[experimental] Li2TiO3 (C2/c, powder, 1410 K): Enthalpy of the Li/Ti order-disorder transformation of Li2TiO3, from the cation-ordered monoclinic (beta, C2/c) phase to the cation-disordered cubic rock-salt (gamma) phase at about 1410 K, per mole of Li2TiO3; positive means the disordered phase is higher in enthalpy (uncertainty 300 J/mol): value = 9200 J/mol